Computed values

Crystal & Symmetry & System & lab value & Functional & Remark & Result \\
\hline
ZnCdC$_2$O$_6$ & R$\bar{3}$, no. 148 & superlattice with 1/1 periodicity & - & r²SCAN+D3(BJ) & - & computed band gap 3.97 eV \\
Sr$_2$CuAuAs$_2$ & Pmm2, no. 25 & - & - & r²SCAN+rVV10 & - & net magnetic moment 0.00 μB/atom \\
MgCdS$_2$ & P$\bar{4}$m2, no. 115 & +3% biaxial strain parallel to (001), zero out-of-plane strain & - & GW (G₀W₀@PBE) & - & computed smallest direct gap 3.118 eV \\
BaHgGeS$_4$ & Ama2, no. 40 & - & - & r²SCAN+rVV10 & - & formation energy -1.04 eV/atom \\
ScAuGe & P63mc & at 5 GPa & - & PBEsol & - & change in volume -3.991 % \\
CeCo₂B₂C & I4/mmm & - & - & r2SCAN & - & plasma energy in r2SCAN 2.53 eV; resistivity at 300 K of a square wire 8 nm wide in r2SCAN 63.5 μΩ cm; phonon-limited resistivity at 77 K by Ziman's formula in r2SCAN 4.63 μΩ cm; rise of the phonon-limited resistivity with temperature at 300 K in r2SCAN 0.40 % per K; Drude lifetime of the electrons at 300 K in r2SCAN 22.3 fs; ratio of the highest to the lowest resistivity by direction in r2SCAN 1.08 \\
samarium disulfide & P2$_1$/c, no. 14 & - & - & r²SCAN+rVV10 & - & bulk modulus 87 GPa \\
In$_2$GaP$_3$ & P$\bar{3}$m1, no. 164 & - & - & LDA & - & density of states within about 0.2 eV of the Fermi level 0.490 states/eV per atom \\
BiAuBr$_6$ & P4$_2$/m, no. 84 & - & - & r²SCAN+rVV10 & - & net magnetic moment 0.00 μB/atom \\
KNi$_4$As$_2$ & R$\bar{3}$m, no. 166 & - & - & r2SCAN & - & density 6.11 g/cm³; cohesive energy 3.91 eV/atom; states at Fermi level 0.87 per eV per atom \\
NbCoB & I4/mmm & - & - & r2SCAN & - & volume 11.1 Å³/atom \\
DyCoIn$_5$ & P4/mmm, no. 123 & - & - & PBEsol, at 300 K with vibrations & - & volume at 300 K with vibrations by PBEsol 21.64 Å³ per atom \\
bismuth selenide bromide & Pnma, no. 62 & - & BiSeBr (Pnma): smallest direct gap 1.54 eV (film, room-temperature photoluminescence peak) & HSE06 & - & computed least direct gap 2.32 eV \\
ZrTiSi$_2$ & Pmc2$_1$, no. 26 & (010) slab, 10.4-Å-thick slab & - & PBEsol & - & density of states within about 0.2 eV of the Fermi level 0.735 states/eV per atom \\
SnPb$_3$Se$_4$ & Pm$\bar{3}$m, no. 221 & - & - & B3LYP & doubtful: it includes the strain energy of another functional's geometry & energy of mixing from PbSe and SnSe in the Fm-3m structure 15.03 meV/atom \\
LaRh$_3$B$_2$ & P6/mmm, no. 191 & - & - & r2SCAN & - & root-mean-square Fermi velocity 5.26 10⁵ m/s \\